{"compound": "cubic Cs2SnI6", "space_group": "Fm-3m", "system": "on the r2SCAN+rVV10 structure", "method": "QSGW with the vertex", "calculated direct gap Eg^dir [eV]": 1.73}
{"compound": "tetragonal CsCuBr2Cl", "space_group": "I4/mmm", "method": "hybrid DFT (HSE06)", "calculated direct gap Eg^dir [eV]": 0.42, "calculated Eg^SOC [eV]": 0.38, "calculated direct band gap with SOC [eV]": 0.42}
{"compound": "cubic KTaO3", "space_group": "Pm-3m", "method": "r2SCANh", "calculated direct gap Eg^dir [eV]": 4.07, "crystal density [g/cm^3]": 7.06, "signed distance to the hull of all other phases (positive above) [meV per atom]": -86, "observed": "smallest direct gap 4.15 eV (295 K, spectroscopic ellipsometry), density 7.012 g/cm³ (cubic perovskite)"}
{"compound": "monoclinic C8H18N3S3V", "space_group": "P21", "method": "hybrid DFT (HSE06)", "calculated direct gap Eg^dir [eV]": 3.18, "calculated Eg^SOC [eV]": 3.17}
{"compound": "monoclinic Rb2BiNpS4", "space_group": "P2/m", "method": "hybrid DFT (HSE06)", "calculated direct gap Eg^dir [eV]": 1.86}
{"compound": "cubic SbAs", "space_group": "P213", "method": "hybrid DFT (HSE06)", "calculated direct gap Eg^dir [eV]": 0.89, "calculated Eg^SOC [eV]": 0.80, "calculated direct band gap with SOC [eV]": 0.86, "observed": "SbAs (R3m): band gap 0 eV (metallic, no gap)"}
{"compound": "triclinic C7H5Cl5OTi", "space_group": "P-1", "method": "r2SCAN+rVV10", "calculated direct gap Eg^dir [eV]": 2.27}
{"compound": "orthorhombic SiSe2", "space_group": "Ibam", "method": "r2SCAN+rVV10", "calculated direct gap Eg^dir [eV]": 2.22}
{"compound": "rhombohedral BiSb3Te6", "space_group": "R3m", "method": "HSE06+D3", "calculated direct gap Eg^dir [eV]": 0.27, "calculated Eg^SOC [eV]": 0.07, "crystal density [g/cm^3]": 7.22, "signed distance to the hull of all other phases (positive above) [meV per atom]": 1, "observed": "BiSb3Te6 (alloy, R-3m): band gap 0.17 eV (FTIR absorption edge)"}
{"compound": "monoclinic Cs3Rb2ReO6", "space_group": "C2/m", "method": "hybrid DFT (HSE06)", "calculated direct gap Eg^dir [eV]": 3.62, "calculated Eg^SOC [eV]": 3.55, "calculated direct band gap with SOC [eV]": 3.58}
{"compound": "trigonal Mg2In2Te5", "space_group": "P-3m1", "method": "hybrid DFT (HSE06)", "calculated direct gap Eg^dir [eV]": 1.15, "calculated Eg^SOC [eV]": 0.88, "calculated direct band gap with SOC [eV]": 0.88}
{"compound": "orthorhombic LaBiZnO4", "space_group": "P212121", "method": "r2SCAN+rVV10", "calculated direct gap Eg^dir [eV]": 3.41}
{"compound": "monoclinic K2Li2PbO4", "space_group": "C2/m", "method": "DFT (r2SCAN)", "calculated direct gap Eg^dir [eV]": 2.34, "calculated Eg^SOC [eV]": 2.20}
{"compound": "Ag2B4O7", "space_group": "I41cd", "method": "hybrid DFT (HSE06)", "calculated direct gap Eg^dir [eV]": 4.27, "crystal density [g/cm^3]": 4.37, "signed distance to the hull of all other phases (positive above) [meV per atom]": 23}
{"compound": "Na2Ga2TeSe3", "space_group": "C2", "method": "hybrid DFT (HSE06)", "calculated direct gap Eg^dir [eV]": 2.69, "calculated Eg^SOC [eV]": 2.60, "calculated direct band gap with SOC [eV]": 2.60}
{"compound": "rhombohedral Ag3CrTi3S8", "space_group": "R-3m", "method": "hybrid DFT (HSE06)", "calculated direct gap Eg^dir [eV]": 0.86}
{"compound": "tetragonal LaCuTa2O7Br", "space_group": "P4/mmm", "method": "DFT (r2SCAN)", "calculated direct gap Eg^dir [eV]": 0.50, "calculated Eg^SOC [eV]": 0.38}
{"compound": "orthorhombic MgSiAsP", "space_group": "I212121", "method": "DFT (r2SCAN)", "calculated direct gap Eg^dir [eV]": 1.56}
{"compound": "In2AlSb3", "space_group": "I-4m2", "method": "hybrid DFT (HSE06)", "calculated direct gap Eg^dir [eV]": 0.94, "calculated Eg^SOC [eV]": 0.70, "calculated direct band gap with SOC [eV]": 0.70}
{"compound": "monoclinic CsTiCl3", "space_group": "C2/m", "method": "hybrid DFT (HSE06)", "calculated direct gap Eg^dir [eV]": 2.52}
{"compound": "B-type Y2O3", "method": "hybrid DFT (HSE06)", "calculated direct gap Eg^dir [eV]": 5.82, "calculated Eg^SOC [eV]": 5.60, "observed": "Y2O3 (Ia-3): band gap 5.8 eV, band gap 5.6 eV (approximate value)"}
{"compound": "triclinic C9H5ClN2O2", "space_group": "P-1", "method": "r2SCAN+rVV10", "calculated direct gap Eg^dir [eV]": 2.66}
{"compound": "tetragonal SrPbF4", "space_group": "P4/mmm", "method": "hybrid DFT (HSE06)", "calculated direct gap Eg^dir [eV]": 6.43, "calculated Eg^SOC [eV]": 5.25, "calculated direct band gap with SOC [eV]": 6.04}
{"compound": "monoclinic Fe4OF7", "space_group": "Cm", "method": "hybrid DFT (HSE06)", "calculated direct gap Eg^dir [eV]": 2.15}
{"compound": "triclinic Na2Ni(SeO4)2·2H2O", "space_group": "P-1", "method": "hybrid DFT (HSE06)", "calculated direct gap Eg^dir [eV]": 5.35}
{"compound": "rhombohedral Sm6MoO12", "space_group": "R-3", "method": "hybrid DFT (HSE06)", "remark": "4f levels left out", "calculated direct gap Eg^dir [eV]": 3.56}
{"compound": "monoclinic Li2CeSmSe4", "space_group": "P2/m", "method": "hybrid DFT (HSE06)", "remark": "4f levels left out", "calculated direct gap Eg^dir [eV]": 2.35}
{"compound": "monoclinic ordered Zr0.75Ti0.25O2", "space_group": "P21", "method": "hybrid DFT (HSE06)", "calculated direct gap Eg^dir [eV]": 4.03}
{"compound": "Rb2Nd2PaSe6", "space_group": "C2/m", "method": "hybrid DFT (HSE06)", "remark": "4f levels left out", "calculated direct gap Eg^dir [eV]": 2.04}
{"compound": "orthorhombic ZrSn2O6", "space_group": "Cmmm", "method": "DFT (r2SCAN)", "calculated direct gap Eg^dir [eV]": 2.28}
{"compound": "rhombohedral RbAg2YCl6", "space_group": "R3", "method": "hybrid DFT (HSE06)", "calculated direct gap Eg^dir [eV]": 3.98, "calculated Eg^SOC [eV]": 3.90}
{"compound": "KReH2Cl8", "space_group": "P-1", "method": "hybrid DFT (HSE06)", "calculated direct gap Eg^dir [eV]": 1.26}